Experimental results

Task: give the experimental result for Ce2In5Au3 (Pmn21, 80 atoms per cell, diffraction).
Answer: unit cell volume 1843 Å³

Q: What unit cell volume has been measured for Zr2Ni (CuAl2 type, I4/mcm, 12 atoms per cell)?
A: 222 Å³.

Task: give the experimental result for TiS (NiAs type, P63/mmc, 4 atoms per cell, low-temperature form).
Answer: unit cell volume 60.74 Å³

Q: What unit cell volume has been measured for C (diamond, Fd-3m, 8 atoms per cell)?
A: 45.08 Å³.

Task: give the experimental result for In4Au9 (P-43m, 52 atoms per cell, diffraction).
Answer: unit cell volume 953.6 Å³

Task: give the experimental result for CeC2 (α, tetragonal CaC2 type, I4/mmm, Z = 2).
Answer: unit cell volume 97.48 Å³

Q: What unit cell volume has been measured for K2Ta2O3F6 (Pnma, 52 atoms per cell, diffraction)?
A: 826.6 Å³.

Q: What unit cell volume has been measured for YbPd2Sn (Fm-3m, 16 atoms per cell, powder X-ray diffraction)?
A: 295 Å³.

Task: give the experimental result for SrP2Pt6 (Pa-3, 36 atoms per cell, 296 K, diffraction).
Answer: unit cell volume 608.5 Å³

Q: What unit cell volume has been measured for C7H7N2O3 (P-1, Z = 2, 100 K, diffraction)?
A: 337 Å³.

Q: What unit cell volume has been measured for TiO (rocksalt, Fm-3m, Z = 4, averaged NaCl-type cell, disordered vacancies)?
A: 73.14 Å³.

Task: give the experimental result for ZrC (B1 (NaCl), Fm-3m, 8 atoms per cell, MC_x).
Answer: unit cell volume 103.7 Å³

Task: give the experimental result for TlCl (Pm-3m, 2 atoms per cell, diffraction).
Answer: unit cell volume 59.36 Å³

Task: give the experimental result for Li6NiCl8 (Fm-3m, Z = 4, powder, X-ray diffraction).
Answer: unit cell volume 1072 Å³

Task: give the experimental result for CsK2 (MgZn2 type (C14), P63/mmc, 12 atoms per cell).
Answer: unit cell volume 1050 Å³

Task: give the experimental result for AgBr (cubic, Fm-3m, Z = 4).
Answer: unit cell volume 193.1 Å³

Task: give the experimental result for LiH (fcc, Fm-3m, Z = 4).
Answer: unit cell volume 68.07 Å³

Q: What unit cell volume has been measured for Ru2CrGe (Fm-3m, Z = 4, powder XRD)?
A: 212.9 Å³.

Task: give the experimental result for ErAl9Fe4Si6 (P42/nmc, Z = 4, 298 K, diffraction).
Answer: unit cell volume 1141 Å³

Task: give the experimental result for HgPd (FeSi type (B20), P213, Z = 4).
Answer: unit cell volume 142.2 Å³

Task: give the experimental result for Ti (hcp, P63/mmc, 2 atoms per cell, 298 K, average of several determinations).
Answer: unit cell volume 35.31 Å³

Q: What unit cell volume has been measured for Sm2Tl (P63/mmc, 6 atoms per cell, diffraction)?
A: 174.7 Å³.

Q: What unit cell volume has been measured for Cs2NaGdCl6 (elpasolite (cubic K2NaAlF6 type), Fm-3m, Z = 4, powder X-ray diffraction)?
A: 1257 Å³.

Task: give the experimental result for ThB4 (tetragonal, P4/mbm, 20 atoms per cell).
Answer: unit cell volume 216.9 Å³